Computed values

Sr₂NiSbO₆ (#87) was studied in r²SCAN+U, where its phonon contribution to the entropy (T = 50 K) equals 13 J/(mol K), its phonon contribution to the entropy (T = 100 K) equals 54 J/(mol K), its phonon contribution to the entropy (T = 200 K) equals 144 J/(mol K), its phonon contribution to the entropy (T = 298 K) equals 218 J/(mol K), its phonon contribution to the entropy (T = 600 K) equals 373 J/(mol K) and its phonon contribution to the entropy (T = 1000 K) equals 496 J/(mol K). Within r²SCAN, Ag2CdSiS4 (Pmn21) is found to have a phonon contribution to the entropy (T = 50 K) of 54.4 J/(mol K), a phonon contribution to the entropy (T = 100 K) of 116.0 J/(mol K), a phonon contribution to the entropy (T = 200 K) of 211.2 J/(mol K), a phonon contribution to the entropy (T = 298 K) of 279.2 J/(mol K), a phonon contribution to the entropy (T = 600 K) of 410.4 J/(mol K) and a phonon contribution to the entropy (T = 1000 K) of 510.4 J/(mol K). Within r²SCAN, GeTa₂O₆ (#9) is found to have a phonon contribution to the entropy (T = 50 K) of 12.6 J/(mol K), a phonon contribution to the entropy (T = 100 K) of 46.8 J/(mol K), a phonon contribution to the entropy (T = 200 K) of 120.6 J/(mol K), a phonon contribution to the entropy (T = 298 K) of 182.7 J/(mol K), a phonon contribution to the entropy (T = 600 K) of 317.7 J/(mol K) and a phonon contribution to the entropy (T = 1000 K) of 426.6 J/(mol K). LaAgTe2 (P21/c) was studied in r²SCAN+rVV10, where its phonon contribution to the entropy (T = 50 K) equals 36.0 J/(mol K), its phonon contribution to the entropy (T = 100 K) equals 85.6 J/(mol K), its phonon contribution to the entropy (T = 200 K) equals 148.8 J/(mol K), its phonon contribution to the entropy (T = 298 K) equals 187.6 J/(mol K), its phonon contribution to the entropy (T = 600 K) equals 256.4 J/(mol K) and its phonon contribution to the entropy (T = 1000 K) equals 307.2 J/(mol K). Within r²SCAN, K₂SrP₂O₆ (#12) is found to have a phonon contribution to the entropy (T = 50 K) of 24 J/(mol K), a phonon contribution to the entropy (T = 100 K) of 85 J/(mol K), a phonon contribution to the entropy (T = 200 K) of 185 J/(mol K), a phonon contribution to the entropy (T = 298 K) of 260 J/(mol K), a phonon contribution to the entropy (T = 600 K) of 418 J/(mol K) and a phonon contribution to the entropy (T = 1000 K) of 548 J/(mol K). CaMg₂(PO₄)₂ (#147) was studied in r²SCAN, where its phonon contribution to the entropy (T = 50 K) equals 16 J/(mol K), its phonon contribution to the entropy (T = 100 K) equals 56 J/(mol K), its phonon contribution to the entropy (T = 200 K) equals 143 J/(mol K), its phonon contribution to the entropy (T = 298 K) equals 218 J/(mol K), its phonon contribution to the entropy (T = 600 K) equals 393 J/(mol K) and its phonon contribution to the entropy (T = 1000 K) equals 543 J/(mol K). Within r²SCAN, Cs3MgH5 (I4/mcm) is found to have a phonon contribution to the entropy (T = 50 K) of 63.0 J/(mol K), a phonon contribution to the entropy (T = 100 K) of 122.4 J/(mol K), a phonon contribution to the entropy (T = 200 K) of 201.6 J/(mol K), a phonon contribution to the entropy (T = 298 K) of 259.2 J/(mol K), a phonon contribution to the entropy (T = 600 K) of 384.3 J/(mol K) and a phonon contribution to the entropy (T = 1000 K) of 488.7 J/(mol K). alpha-CuInSe₂ was studied in r²SCAN, where its phonon contribution to the entropy (T = 50 K) equals 25.2 J/(mol K), its phonon contribution to the entropy (T = 100 K) equals 63.6 J/(mol K), its phonon contribution to the entropy (T = 200 K) equals 121.2 J/(mol K), its phonon contribution to the entropy (T = 298 K) equals 158.4 J/(mol K), its phonon contribution to the entropy (T = 600 K) equals 226.8 J/(mol K) and its phonon contribution to the entropy (T = 1000 K) equals 277.2 J/(mol K). In the lab, it shows a standard entropy of 158.2 J/(mol K) (298.15 K, adiabatic calorimetry). Mg(AsF6)2 (P-1) was studied in r²SCAN+rVV10, where its phonon contribution to the entropy (T = 50 K) equals 28 J/(mol K), its phonon contribution to the entropy (T = 100 K) equals 87 J/(mol K), its phonon contribution to the entropy (T = 200 K) equals 206 J/(mol K), its phonon contribution to the entropy (T = 298 K) equals 308 J/(mol K), its phonon contribution to the entropy (T = 600 K) equals 531 J/(mol K) and its phonon contribution to the entropy (T = 1000 K) equals 712 J/(mol K). double perovskite Tb₂NiMnO₆ was studied in r²SCAN+U, where its phonon contribution to the entropy (T = 50 K) equals 12 J/(mol K), its phonon contribution to the entropy (T = 100 K) equals 45 J/(mol K), its phonon contribution to the entropy (T = 200 K) equals 122 J/(mol K), its phonon contribution to the entropy (T = 298 K) equals 191 J/(mol K), its phonon contribution to the entropy (T = 600 K) equals 342 J/(mol K) and its phonon contribution to the entropy (T = 1000 K) equals 464 J/(mol K). Within r²SCAN+rVV10, BaGeP₂ (#122) is found to have a phonon contribution to the entropy (T = 50 K) of 18.8 J/(mol K), a phonon contribution to the entropy (T = 100 K) of 50.0 J/(mol K), a phonon contribution to the entropy (T = 200 K) of 100.0 J/(mol K), a phonon contribution to the entropy (T = 298 K) of 134.8 J/(mol K), a phonon contribution to the entropy (T = 600 K) of 201.2 J/(mol K) and a phonon contribution to the entropy (T = 1000 K) of 251.6 J/(mol K). MgCoGe₂O₆ (#2) was studied in r²SCAN+U, where its phonon contribution to the entropy (T = 50 K) equals 7 J/(mol K), its phonon contribution to the entropy (T = 100 K) equals 34 J/(mol K), its phonon contribution to the entropy (T = 200 K) equals 104 J/(mol K), its phonon contribution to the entropy (T = 298 K) equals 169 J/(mol K), its phonon contribution to the entropy (T = 600 K) equals 314 J/(mol K) and its phonon contribution to the entropy (T = 1000 K) equals 434 J/(mol K). Within r²SCAN+U, ZnCoP₂O₇ (#14) is found to have a phonon contribution to the entropy (T = 50 K) of 10 J/(mol K), a phonon contribution to the entropy (T = 100 K) of 44 J/(mol K), a phonon contribution to the entropy (T = 200 K) of 118 J/(mol K), a phonon contribution to the entropy (T = 298 K) of 183 J/(mol K), a phonon contribution to the entropy (T = 600 K) of 330 J/(mol K) and a phonon contribution to the entropy (T = 1000 K) of 458 J/(mol K). Within r²SCAN, GdPd₂Si₂ (#139) is found to have a phonon contribution to the entropy (T = 50 K) of 17.0 J/(mol K), a phonon contribution to the entropy (T = 100 K) of 55.0 J/(mol K), a phonon contribution to the entropy (T = 200 K) of 118.0 J/(mol K), a phonon contribution to the entropy (T = 298 K) of 162.0 J/(mol K), a phonon contribution to the entropy (T = 600 K) of 245.0 J/(mol K) and a phonon contribution to the entropy (T = 1000 K) of 308.0 J/(mol K). Within r²SCAN, Cd₂ZnS₃ (#44) is found to have a phonon contribution to the entropy (T = 50 K) of 32.4 J/(mol K), a phonon contribution to the entropy (T = 100 K) of 78.0 J/(mol K), a phonon contribution to the entropy (T = 200 K) of 152.4 J/(mol K), a phonon contribution to the entropy (T = 298 K) of 205.2 J/(mol K), a phonon contribution to the entropy (T = 600 K) of 305.4 J/(mol K) and a phonon contribution to the entropy (T = 1000 K) of 381.0 J/(mol K). Within r²SCAN, BaMg₃TiN₄ (#8) is found to have a phonon contribution to the entropy (T = 50 K) of 9.9 J/(mol K), a phonon contribution to the entropy (T = 100 K) of 36.9 J/(mol K), a phonon contribution to the entropy (T = 200 K) of 103.5 J/(mol K), a phonon contribution to the entropy (T = 298 K) of 163.8 J/(mol K), a phonon contribution to the entropy (T = 600 K) of 298.8 J/(mol K) and a phonon contribution to the entropy (T = 1000 K) of 407.7 J/(mol K). Within r²SCAN, K₂BeF₄ (#62) is found to have a phonon contribution to the entropy (T = 50 K) of 21.0 J/(mol K), a phonon contribution to the entropy (T = 100 K) of 65.1 J/(mol K), a phonon contribution to the entropy (T = 200 K) of 138.6 J/(mol K), a phonon contribution to the entropy (T = 298 K) of 191.8 J/(mol K), a phonon contribution to the entropy (T = 600 K) of 298.9 J/(mol K) and a phonon contribution to the entropy (T = 1000 K) of 385.0 J/(mol K). Within r²SCAN, CuSnF₆ (#2) is found to have a phonon contribution to the entropy (T = 50 K) of 17.6 J/(mol K), a phonon contribution to the entropy (T = 100 K) of 58.4 J/(mol K), a phonon contribution to the entropy (T = 200 K) of 137.6 J/(mol K), a phonon contribution to the entropy (T = 298 K) of 199.2 J/(mol K), a phonon contribution to the entropy (T = 600 K) of 325.6 J/(mol K) and a phonon contribution to the entropy (T = 1000 K) of 424.0 J/(mol K). Within r²SCAN, filled skutterudite EuFe₄P₁₂ is found to have a phonon contribution to the entropy (T = 50 K) of 10 J/(mol K), a phonon contribution to the entropy (T = 100 K) of 56 J/(mol K), a phonon contribution to the entropy (T = 200 K) of 201 J/(mol K), a phonon contribution to the entropy (T = 298 K) of 328 J/(mol K), a phonon contribution to the entropy (T = 600 K) of 597 J/(mol K) and a phonon contribution to the entropy (T = 1000 K) of 808 J/(mol K). InGeSe₃ (#162) was studied in r²SCAN+rVV10, where its phonon contribution to the entropy (T = 50 K) equals 27.0 J/(mol K), its phonon contribution to the entropy (T = 100 K) equals 73.5 J/(mol K), its phonon contribution to the entropy (T = 200 K) equals 143.0 J/(mol K), its phonon contribution to the entropy (T = 298 K) equals 189.0 J/(mol K), its phonon contribution to the entropy (T = 600 K) equals 274.0 J/(mol K) and its phonon contribution to the entropy (T = 1000 K) equals 337.0 J/(mol K). FeSb₂ (#58) was studied in r²SCAN, where its phonon contribution to the entropy (T = 50 K) equals 10.8 J/(mol K), its phonon contribution to the entropy (T = 100 K) equals 36.0 J/(mol K), its phonon contribution to the entropy (T = 200 K) equals 77.1 J/(mol K), its phonon contribution to the entropy (T = 298 K) equals 104.7 J/(mol K), its phonon contribution to the entropy (T = 600 K) equals 155.4 J/(mol K) and its phonon contribution to the entropy (T = 1000 K) equals 193.5 J/(mol K). Within r²SCAN, FePd₅ (#189) is found to have a phonon contribution to the entropy (T = 50 K) of 21.0 J/(mol K), a phonon contribution to the entropy (T = 100 K) of 74.4 J/(mol K), a phonon contribution to the entropy (T = 200 K) of 159.6 J/(mol K), a phonon contribution to the entropy (T = 298 K) of 215.4 J/(mol K), a phonon contribution to the entropy (T = 600 K) of 318.0 J/(mol K) and a phonon contribution to the entropy (T = 1000 K) of 393.6 J/(mol K). FeTiF₆ (#2) was studied in r²SCAN+U, where its phonon contribution to the entropy (T = 50 K) equals 17.6 J/(mol K), its phonon contribution to the entropy (T = 100 K) equals 57.6 J/(mol K), its phonon contribution to the entropy (T = 200 K) equals 135.2 J/(mol K), its phonon contribution to the entropy (T = 298 K) equals 196.0 J/(mol K), its phonon contribution to the entropy (T = 600 K) equals 321.6 J/(mol K) and its phonon contribution to the entropy (T = 1000 K) equals 420.0 J/(mol K). Sm2MoO6 (C2/c) was studied in r²SCAN, where its phonon contribution to the entropy (T = 50 K) equals 13.5 J/(mol K), its phonon contribution to the entropy (T = 100 K) equals 51.3 J/(mol K), its phonon contribution to the entropy (T = 200 K) equals 126.9 J/(mol K), its phonon contribution to the entropy (T = 298 K) equals 189.9 J/(mol K), its phonon contribution to the entropy (T = 600 K) equals 324.9 J/(mol K) and its phonon contribution to the entropy (T = 1000 K) equals 433.8 J/(mol K).